* K₂NaI₃ [Immm], (100) face, t_film = 4.8 Å: HSE06 surface electron affinity χ 1.76 eV
* cobalt monosilicide (CoSi) [P2₁3], fixed VSi cell: PET-OMAD-S (machine-learned potential) GH 48.13 GPa, aggregate Young's modulus Y (VRH) 104.5 GPa, C11 78.18 GPa, C12 23.85 GPa, C44 70.57 GPa, Poisson's ratio (Hill) 0.085 [lab value: unstrained CoSi (P213): C11 345.3 GPa (single crystal, 300 K), C12 133.2 GPa (single crystal, 6.5 K, sound velocities), C44 115.9 GPa (single crystal, 300 K)]
* Zr₂NiAs [P2₁/m], (100) face, NM calculation: r2SCAN+rVV10 WF 4.16 eV
* Ti₂OTe₂ [I4/mmm]: r2SCAN+D4 site magnetic moment (max.) 0.49 μB, spontaneous magnetization 0.00 T, energy of the lowest non-ferromagnetic order relative to the ferromagnetic state -24 meV per magnetic atom
* glassy Ge₃₀As₅Se₆₅: r2SCAN+rVV10 (remark: a learned potential made the glass) ρ 4.154 g/cm^3, Young's modulus 15.873 GPa, ⟨CN⟩ 2.653, mean bond length ⟨d⟩ 2.386 angstrom, energy of formation -0.178 eV atom⁻¹
* CaCo₅Zn₇ [Imm2]: r2SCAN plasma energy 4.15 eV, vF,rms 5.90 ×10⁵ m/s, ρ0λ product 19.0 ×10⁻¹⁶ Ω m², minimum plasma frequency 3.42 eV, largest principal plasma frequency 4.53 eV, ρ × λ (best axis) 16.3 ×10⁻¹⁶ Ω m²
* Ca₂PdGe₃ [Fmmm]: r2SCAN mean Bader effective charge QB of Ca 1.43 e, mean Bader effective charge QB of Pd -0.95 e, mean Bader effective charge QB of Ge -0.64 e
* MnNiAu [Imm2]: r2SCAN volume per atom 14.1 Å3/atom
* Ba₂IrGa₆ [P3̄m1]: r2SCAN Ba 5d PDOS at EF (states/eV/Ba atom) 0.34, Ir 5d PDOS at EF (states/eV/Ir atom) 0.49, Ga 4s PDOS at EF (states/eV/Ga atom) 0.036, Ga 4p PDOS at EF (states/eV/Ga atom) 0.32
* InCrBr₃ [P2₁/c]: HSE06 calculated Eg 2.45 eV
* CrRhAs [P6̄2m]: r2SCAN+SOC m_orb(Rh) for M ∥ c 0.004 μB
* Cr2TaHfC4 [P2/m]: MACE-MPA-0 (machine-learned potential) (remark: not the ground state) GH 163.0 GPa, aggregate Young's modulus Y (VRH) 409.2 GPa, Poisson's ratio (Hill) 0.255, isotropic aggregate VP 6.813 km s⁻¹, polycrystalline transverse sound velocity 3.906 km s⁻¹, θD from elastic constants 600.9 K
* AsS₂ [P2₁], substitutional Se on the S site (Se(S)), site 2a: 0.4 0.82 0.25: HSE06 (2-/0) defect level above the top of the valence band 1.91 eV, (2-/0) defect level below the bottom of the conduction band 0.15 eV
* rutile germanium oxide, As-N pair (As(Ge)–N(O)): r2SCAN (0/+) defect level above the top of the valence band 0.72 eV
* terbium orthophosphate (TbPO₄) [I4₁/amd], substitutional S on the O site (S(O)): r2SCAN with HSE06 band edges (remark: further charges may be stable) ZPL energy for electron capture by the +2 charge state 6.34 eV, relaxation energy for electron capture in charge state +2 2.96 eV, mean phonon energy of the q → q − 1 electron-capture transition with q = +2 67 meV, HR factor S, lower limit (e⁻ capture, charge state +2) 44.2, classical ΔEb for nonradiative electron capture at charge +2 0.97 eV, photoluminescence peak energy for radiative recombination of a conduction-band electron with the defect in charge state +2 3.38 eV
* BaFeC [P4/nmm]: r2SCAN+SOC m_orb(Fe) for M ∥ c 0.019 μB, orbital contribution to the Fe magnetic moment with spins oriented along the a axis 0.045 μB